Within PBEsol+U, of the electrons alone, at long wavelengths, chromium carbodiimide (Cr2(CN2)3) (space group R-3c) is found to have an optical anisotropy Δn of 1.391 and a refr. index of 2.703. Al4Cs5F17 (space group P4/mmm) was studied in r²SCAN, where its theoretical density equals 4.45 g cm⁻³ and its atomisation energy per atom equals 4.84 eV per atom. In the lab, CaGe2O5 (phase not stated) shows a density of 4.86 g/cm³. titanite-type CaGe2O5 (space group C2/c) was studied in r2SCAN+rVV10, where its theoretical density equals 4.88 g cm⁻³, its E_hull (compound itself excluded from the hull) equals 8 meV/atom and its atomisation energy per atom equals 5.42 eV per atom. Within r2SCAN+U, Li2Co2S3O12 (space group Fmm2) is found to have a maximum magnetic moment on an individual atom of 2.62 μ_B, a μ_0M_s of 0.00 T and a magnetic energy difference ΔE = E_other − EFM (lowest-energy other order) of -4 meV per magnetic atom. AgLaTe2 (space group P-421m) was studied in r2SCAN+rVV10, where its cell volume per atom equals 33.2 Å³ per atom. Within PBEsol, sodium zinc antimonide (NaZnSb) (space group P4/nmm) (-2% equibiaxial strain in (001)) (remark: doubtful) is found to have a N(E) within ~0.2 eV of EF of 0.080 states/eV per atom. Na2TiTeO6 (space group R3) was studied in HSE06, where its cell volume per atom equals 12.4 Å³ per atom. AlPt7 (space group Fm-3m) was studied in r²SCAN, where its ΔHf equals -0.35 eV per atom. In experiments on unstrained BaZrO3 (Pm-3m), the band gap is 5.1 eV (powder, UV-vis diffuse reflectance). Within HSE06@PBE, cubic barium zirconate (space group Pm-3m) (under uniaxial strain of +2.4% in the [111] direction, other dimensions fixed) is found to have a calculated band-gap energy of 4.90 eV. Within r²SCAN, TlPd3H (space group Pm-3m) is found to have a theoretical density of 12.72 g cm⁻³, an E_hull (compound itself excluded from the hull) of -36 meV/atom, an atomisation energy per atom of 3.63 eV per atom and a DOS at EF of 0.08 per eV per atom. Ba3NaSiSb (space group P21/m) was studied in r2SCAN+rVV10, where its cell volume per atom equals 36.5 Å³ per atom. Ru3Cu (space group P4/mmm) was studied in PBE, where its bulk modulus B equals 247 GPa. MoNb2Si2 (space group P4/mbm) was studied in r²SCAN, where its logarithmic moment ω_log of the Eliashberg spectral function at the r2SCAN level equals 21.5 meV, its λL (clean limit) equals 64 nm, its coherence length ξ of the defect-free superconductor calculated with the r2SCAN functional equals 158 nm, its relative spread of the superconducting gap Δk across the Fermi surface in r2SCAN equals 26 % and its λep⟨(ħω)²⟩ with the r²SCAN functional equals 346 meV². Within r2SCAN+rVV10, Al2PBr3 (space group P21/m) is found to have a ΔHf of -0.97 eV per atom. Within r²SCAN, Cs2LiLaAs2 (space group Ibam) is found to have a theoretical density of 4.26 g cm⁻³, an E_hull (compound itself excluded from the hull) of 71 meV/atom and an atomisation energy per atom of 3.03 eV per atom. Within r²SCAN, Ta5SeS (space group I4mm) is found to have a cell volume per atom of 18.4 Å³ per atom.